Formula  Symmetry  System  Theory  Remark  Result  expt.
tetragonal NbRu₃Si₂  P4/mmm  molybdenum incorporated on the niobium sublattice (Mo_Nb), on 1 of 4 sublattice sites  HSE12s  -  density of states within about 0.4 eV of the Fermi level 0.373 states/eV per atom  -
HfTiNbGa  P4mm  -  HSE  -  lowest optical phonon at the zone centre (negative if imaginary) 126.7 cm⁻¹  -
Sr2TbCu2GaO7  Ima2  -  r²SCAN  -  shear modulus 64.4 GPa; Young's modulus 165 GPa; Poisson ratio 0.28; density 6.34 g/cm³; hydrostatic bulk modulus 125 GPa; universal anisotropy index 0.21  -
P21/m TaSe3(001) on P21/c HfO2(10-1)  -  -  r²SCAN+rVV10  this method failed a lab check: work of separation  work of separation 0.577 J/m²  -
Eu2AlSbO7  Imma  -  r²SCAN  -  quadrupole coupling size (Sb) 164 MHz; highest NQR line (Sb) 48.9 MHz  -
tetragonal LaZr₂Ga₂  I4/mmm  -  r²SCAN  -  energy of formation -0.49 eV per atom  -
cubic Eu₃HgO  Pm3̄m  -  r²SCAN+rVV10  -  energy of formation -1.50 eV per atom  -
NaMnO4  P21/c  Re substituting for Mn, 1 in 4  r²SCAN+rVV10  -  computed widest gap near the Fermi level 2.202 eV; computed gap between filled and empty levels 2.202 eV  -
tetragonal SrEuTl₂  P4/mmm  -  r²SCAN  -  field gradient Vzz (Sr) -1.29 ×10²¹ V/m²; field gradient's asymmetry (Sr) 0.04; quadrupole coupling size (Sr) 9.51 MHz; highest NQR line (Sr) 1.58 MHz; field gradient Vzz (Eu) 2.41 ×10²¹ V/m²; field gradient's asymmetry (Eu) 0.12  -
hexagonal molybdenum monophosphide  P6₃/mmc  (0001) plane strained biaxially by +2%  PET-OMat-S (machine-learned potential)  without LO-TO splitting  top optical phonon 425 cm⁻¹  unstrained MoP (P-6m2): highest zone-centre phonon = 409 cm⁻¹ (single crystal, Raman at room temperature)
triclinic Li₂Fe₃F₈  P1̄  -  r²SCAN+U  -  volume 11.1 Å³ per atom  -
rhombohedral boron monophosphide  R3̄m  -  r²SCAN  without LO-TO splitting  top optical phonon 842 cm⁻¹  BP (zinc blende, F-43m): highest zone-centre phonon = 794 cm⁻¹ (300 K, Raman scattering)